Formula; Space group; System; Theory; Remark; Result; experiment
Ir2 La1 Mg3 Rh1 Y2; Amm2; -; DFT-r2SCAN; -; "perceptual lightness L* 79; a* -1; b* coordinate in CIELAB colour space -1; C* 2"; -
Ca1 Cu1 Sc1 Se3; P2₁/m; negative charge carriers (e⁻); r2SCAN + SOC; The undoped crystal's own electrons and holes change the coefficient by 10 μV/K or more up to 10¹⁸ per cm³ at 600 K and up to 10¹⁹ at 900 K, and the second set's often at heavier doping and lower temperature too. Those values hang on the gap, and on giving electrons and holes the same relaxation time. r2SCAN usually makes a gap too narrow. HSE06 gives these bands a gap of 1.21 eV; "peak thermoelectric power factor per relaxation time at 300 K 6.3 ×10¹⁰ W/(m K² s); peak thermoelectric power factor per relaxation time at 600 K 13 ×10¹⁰ W/(m K² s); peak thermoelectric power factor per relaxation time at 900 K 18 ×10¹⁰ W/(m K² s)"; -
Ge4 Tb2 Ti3; Pnma; -; DFT-r2SCAN; -; formation energy per atom -0.9 eV per atom; -
DyCu4Ag; F-43m; (100) surface, ending in Ag over 2 Cu; DFT-r2SCAN; -; E_vac − E_F 4.3 eV; -
C1 Mo2 P1; P6₃/mmc; -; DFT-r2SCAN; -; volume per atom 13 A^3/atom; -
C1 Nb2; P3̄m1; holes; r2SCAN + SOC; The undoped crystal's own electrons and holes change the coefficient by 10 μV/K or more up to 10²¹ per cm³ at 300 K, up to 10²¹ at 600 K and up to 10²¹ at 900 K, and the second set's often at heavier doping and lower temperature too. Those values, of which some even have their sign reversed, hang on the overlap, and on giving electrons and holes the same relaxation time. r2SCAN can close a real gap. HSE06 gives these bands no gap; "Seebeck coefficient S at T = 900 K and doping concentration 1e+18 cm⁻³ -42 μV/K; Seebeck coefficient S at T = 900 K and doping concentration 1e+19 cm⁻³ -41 μV/K; Seebeck coefficient S at T = 900 K and doping concentration 1e+20 cm⁻³ -41 μV/K; Seebeck coefficient S at T = 900 K and doping concentration 1e+21 cm⁻³ -30 μV/K"; -
Au3 Ge1 Sc4; R3̄m; -; DFT-r2SCAN; -; "reflectivity (450 nm) 43 %; reflectivity (550 nm) 38 %; reflectivity (633 nm) 37 %; reflectivity (650 nm) 38 %"; -
high-pressure clinoenstatite (MgSiO₃); C2/c; -; DFT-r2SCAN; -; "wavenumber of the most intense Raman band 677 cm-1; area percentage of the strongest Raman peak 24; Raman efficiency of the strongest peak 17 ×10⁻⁹ per cm per sr; total Raman efficiency S_tot 71 ×10⁻⁹ per cm per sr; average ion-clamped dielectric constant 2.78"; MgSiO3 (Pbca): electronic permittivity 2.69 (along b, 60 K, polarised infrared reflectance)
Cu1 Gd1 Se3 Sr1; Pnma; -; r2SCAN+rVV10; -; "shear modulus 28.6 GPa; E 72.7 GPa; Poisson ratio 0.27; mass per unit volume 6.17 g/cm^3; bulk modulus under hydrostatic loading 52.2 GPa; elastic anisotropy index Aᵁ 0.85"; -
Au1 Ni2 Pd9; P4/mmm; under 3 GPa pressure; mBEEF; -; "DOS within ~0.4 eV of E_F 1.057 states/eV per atom; spin polarization P close to the Fermi level -43.18 %; largest atomic spin magnetic moment 1.085 μ_B"; -
amorphous Ta61Bi39 oxide; -; -; r2SCAN+rVV10; a learned potential made the glass; dens. 8.22 g/cm^3; -
Cl6 Fe1 H1; C2/m; under 2 GPa pressure; r2SCAN+rVV10; -; net spin moment 0.0 μ_B/atom; -
Ca2 In3 Sn1; Pmm2; -; DFT-r2SCAN; -; "C11 48.1 GPa; C12 31.7 GPa; C13 30.9 GPa; C22 58.0 GPa; C23 45.4 GPa; C33 62.1 GPa"; -
Al1 Cr1 V6; Amm2; -; DFT-r2SCAN; -; "mean Bader basin volume V_Bader of V 12.8 Å^3; mean Bader basin volume V_Bader of Cr 14.7 Å^3; mean Bader basin volume V_Bader of Al 14.2 Å^3"; -
ordered AgInSe₀.₅S₁.₅; C2; (001) plane strained biaxially by +1.5%; SevenNet-l3i5 (machine-learned potential); -; lowest zone-centre optic mode frequency (negative when imaginary) 34.91 cm-1; -
W4Al11; P-1; -; DFT-r2SCAN; -; "distance between the nearest tungsten and aluminum atoms 2.55 Å; Al–Al nearest-neighbor distance 2.59 Å"; -